InAt [Cmcm] by r2SCAN+rVV10 shifted to the HSE06 gap => refractive index at 589 nm (along a) 4.29, refractive index at 589 nm (along b) 4.42, refractive index at 589 nm (along c) 4.80
C9H10O3 [#4] by r2SCAN+rVV10 shifted to the HSE06 gap => refractive index at 589 nm (at 34° from c) 1.68, refractive index at 589 nm (along b) 1.69, refractive index at 589 nm (at 32° from a) 1.78
O6PbSr2Zr [#14] by r2SCAN shifted to the HSE06 gap => refractive index at 589 nm (perpendicular to the ab plane) 2.09, refractive index at 589 nm (along b) 2.10, refractive index at 589 nm (along a) 2.11
F7HgK3 [#8] by r2SCAN shifted to the HSE06 gap => refractive index at 589 nm (at 31° from c) 0.00, refractive index at 589 nm (at 50° from a) 1.85, refractive index at 589 nm (along b) 1.90
F4MgMn [#14] by r2SCAN+U shifted to the HSE06 gap => refractive index at 589 nm (at 27° from a) 1.44, refractive index at 589 nm (along b) 1.44, refractive index at 589 nm (at 49° from c) 1.46 [measured: F4MgMn (phase not stated): refractive index = 1.452 (at 589 nm, greatest principal value)]
BaH2Cl4 [Fddd] by r2SCAN+rVV10 shifted to the HSE06 gap => refractive index at 589 nm (along a) 1.76, refractive index at 589 nm (along b) 1.75, refractive index at 589 nm (along c) 1.61
Cd2BiI [I-42d] by r2SCAN+rVV10 shifted to the HSE06 gap => refractive index at 589 nm (across c) 3.47, refractive index at 589 nm (along c) 4.19
BeRbS4U [#11] by r2SCAN shifted to the HSE06 gap => refractive index at 589 nm (nearly perpendicular to the ab plane) 2.62, refractive index at 589 nm (at 8° from a) 2.93, refractive index at 589 nm (at 6° from b) 3.28
BaCaO9P2V [#14] by r2SCAN+U shifted to the HSE06 gap => refractive index at 589 nm (at 36° from a) 1.72, refractive index at 589 nm (along b) 1.73, refractive index at 589 nm (at 25° from c) 1.82
Cl8Mg3Pb [#166] by r2SCAN+rVV10 shifted to the HSE06 gap => refractive index at 589 nm (across c) 1.87, refractive index at 589 nm (along c) 1.80
AlCu2GaO7Sr2 [#46] by r2SCAN shifted to the HSE06 gap => refractive index at 589 nm (along a) 1.86, refractive index at 589 nm (along b) 2.23, refractive index at 589 nm (along c) 2.22
B2Ca2FeO6 [#2] by r2SCAN+U shifted to the HSE06 gap => refractive index at 589 nm (at 35° from c) 1.78, refractive index at 589 nm (at 46° from b) 1.83, refractive index at 589 nm (at 24° from a) 1.85
CsInSb [C2/m] by r2SCAN+rVV10 shifted to the HSE06 gap => refractive index at 589 nm (nearly perpendicular to the bc plane) 3.23, refractive index at 589 nm (at 7° from c) 3.97, refractive index at 589 nm (along b) 4.09
Cl2NaO4Sb3 [#38] by r2SCAN shifted to the HSE06 gap => refractive index at 589 nm (along a) 2.35, refractive index at 589 nm (along b) 2.35, refractive index at 589 nm (along c) 2.20
InP3Sr3 [#62] by r2SCAN+rVV10 shifted to the HSE06 gap => refractive index at 589 nm (along a) 3.28, refractive index at 589 nm (along b) 3.26, refractive index at 589 nm (along c) 3.24
Ga2InPt8Ti2Zn3 [#139] by DFT (PBEsol) (remark: doubtful: two programs disagree under PBEsol) => refractive index at 589 nm 4.233, refractive index at 193 nm 1.551
AlAsNSb [#156] by DFT (PBEsol) (remark: doubtful) => refractive index at 589 nm 2.956
Na3O6Rh2Sc [#12] by r2SCAN shifted to the HSE06 gap => refractive index at 589 nm (perpendicular to the ab plane) 2.03, refractive index at 589 nm (along a) 2.28, refractive index at 589 nm (along b) 2.28
Fr2Li2HfTe4 [C222] by r2SCAN+rVV10 shifted to the HSE06 gap => refractive index at 589 nm (along a) 2.42, refractive index at 589 nm (along b) 2.41, refractive index at 589 nm (along c) 2.40
C16H11NOS [Cc] by r2SCAN+rVV10 shifted to the HSE06 gap => refractive index at 589 nm (at 19° from a) 1.70, refractive index at 589 nm (along b) 2.13, refractive index at 589 nm (at 45° from c) 2.24
B4O7V [#63] by r2SCAN+U shifted to the HSE06 gap => refractive index at 589 nm (along a) 1.76, refractive index at 589 nm (along b) 1.75, refractive index at 589 nm (along c) 1.78
SrLaAlS4 [P21/m] by r2SCAN shifted to the HSE06 gap => refractive index at 589 nm (along b) 2.34, refractive index at 589 nm (at 44° from c) 2.36, refractive index at 589 nm (at 27° from a) 2.38
NpI2Cl5 [P-1] by r2SCAN+rVV10 shifted to the HSE06 gap => refractive index at 589 nm (at 42° from c) 1.19, refractive index at 589 nm (at 24° from a) 1.86, refractive index at 589 nm (perpendicular to the ac plane) 2.71
Y2O2(SO4) [I-42m] by r2SCAN shifted to the HSE06 gap => refractive index at 589 nm (across c) 1.83, refractive index at 589 nm (along c) 1.78
CuNa2P2Rb3 [#194] by r2SCAN+rVV10 shifted to the HSE06 gap => refractive index at 589 nm (across c) 2.83, refractive index at 589 nm (along c) 3.50
PZT 60/40 [#8] by r2SCAN shifted to the HSE06 gap => refractive index at 589 nm (at 6° from c) 2.39, refractive index at 589 nm (nearly perpendicular to the bc plane) 2.47, refractive index at 589 nm (along b) 2.47 [measured: PbZr0.6Ti0.4O3 (alloy, R3m): refractive index = 2.45 (film, at 800 nm, ellipsometry)]
magnesium pyroborate [#1] by r2SCAN shifted to the HSE06 gap => refractive index at 589 nm (at 29° from a) 1.57, refractive index at 589 nm (at 49° from c) 1.64, refractive index at 589 nm (at 21° from b) 1.65
C10H4F4O2 [#2] by r2SCAN+rVV10 shifted to the HSE06 gap => refractive index at 589 nm (at 26° from b) 1.58, refractive index at 589 nm (at 33° from c) 1.68, refractive index at 589 nm (at 25° from a) 1.79
NaTl3In2Br6 [C2/m] by r2SCAN+rVV10 shifted to the HSE06 gap => refractive index at 589 nm (perpendicular to the ab plane) 2.42, refractive index at 589 nm (along b) 2.42, refractive index at 589 nm (along a) 2.43
Br8Na2PuSr [#10] by r2SCAN+rVV10 shifted to the HSE06 gap => refractive index at 589 nm (at 43° from a) 2.02, refractive index at 589 nm (along b) 2.04, refractive index at 589 nm (at 45° from c) 2.09
AgF4Rh [#14] by r2SCAN shifted to the HSE06 gap => refractive index at 589 nm (at 38° from c) 2.07, refractive index at 589 nm (along b) 2.11, refractive index at 589 nm (at 44° from a) 2.13
KPdSe3U [#63] by r2SCAN+rVV10 shifted to the HSE06 gap => refractive index at 589 nm (along a) 2.35, refractive index at 589 nm (along b) 2.71, refractive index at 589 nm (along c) 1.64